Within r²SCAN+U, 8H-barium manganite (#194) is found to have a net spin moment of 0.00 Bohr magnetons per atom. Within r²SCAN+SOC, La2MgFe2 (#65) is found to have a magnetic anisotropy energy (MAE) of 0.10 meV per magnetic atom, a magnetic hardness parameter of 1.48, a theoretical (BH)_max of 29 kJ/m³ and a total spin magnetisation (μ₀M_spin) of 0.38 T. Within DFT-r2SCAN, PdSe2 (palladium diselenide) (#60) is found to have a mean net atomic charge of Pd from Bader analysis of 0.21 e and a mean net atomic charge of Se from Bader analysis of -0.11 e. Within DFT-r2SCAN, ordered Zr0.5Ti0.5As (#186) is found to have a modulus of elasticity in shear of 75 GPa and a Young modulus of 188 GPa. Cs2NiCrS4 (#70) was studied in r²SCAN+rVV10, where its formation energy from the elements equals -1.04 eV/atom. Within r²SCAN+U, CsCeIn2Br6 (#146) is found to have a depth of the opposite-spin VBM below the overall VBM of 0.00 eV and an energy of the other spin channel's band edge above the conduction band minimum of 0.85 eV. SrSiAs2 (C2/c) was studied in r²SCAN+rVV10, where its formation energy from the elements equals -0.77 eV/atom. BiCu3S3 (P212121) was studied in DFT-HSE06, where its theoretical direct gap E_g^dir equals 1.86 eV, its theoretical electronic band gap E_g with SOC included equals 1.29 eV and its theoretical lowest direct bandgap including spin-orbit interaction equals 1.41 eV. In the lab, it shows a band gap of 1.2 eV (wittichenite). In the lab, BiCu3S3 (P212121) shows a smallest direct gap of 1.18 eV (film, 80 K, optical absorption onset). Within DFT-r2SCAN, Rb3TcN3 (#14) is found to have a formation energy from the elements of -0.34 eV/atom. PtSe4 (#14) was studied in HSE06+SOC, where its intrinsic thermopower at room temperature with a scattering rate proportional to the density of states equals -1 μV K⁻¹, its intrinsic thermopower at 600 K with a scattering rate proportional to the density of states equals 4 μV K⁻¹ and its intrinsic thermopower at 900 K with a scattering rate proportional to the density of states equals 12 μV K⁻¹. Within MS2, In2Ga2AlSb5 (#160) (remark: doubtful: it includes the strain energy of another functional's geometry) is found to have a formation energy from the elements of -0.10 eV/atom. Within r²SCAN+rVV10, the 119Sn Mössbauer spectrum of Ba3Sn2Bi3 (C2/m) is found to have a chemical isomer shift of tin relative to SnO2 or CaSnO3 of 2.29 mm/s, a ΔE_Q(Sn) of 0.39 mm/s, a Sn-site V_zz of -4.59 ×10²¹ V/m² and an electric field gradient asymmetry η at the tin nucleus of 0.33. rock salt rubidium fluoride was studied in r²SCAN0, where its formation energy from the elements equals -2.90 eV/atom. When it is measured, the formation enthalpy is -553.4 kJ/mol (298 K). Within r²SCAN with HSE06 band edges, largely disordered Ir3Tl on amorphous ZrO2 with 7 O/nm² between them (remark: a learned potential made the glass; doubtful) is found to have a hole injection barrier of 2.448 eV. Sc6RhZn2 (Immm) was studied in DFT-r2SCAN, where its spectral width of the hyperbolic regime equals 0.00 eV and its interband ε_2 averaged over 800–2500 nm equals 36. C migration by the interstitial mechanism in SiGe (ordered zinc-blende, charge 0) was studied in DFT-r2SCAN, where its migration barrier in all three dimensions equals 0.87 eV.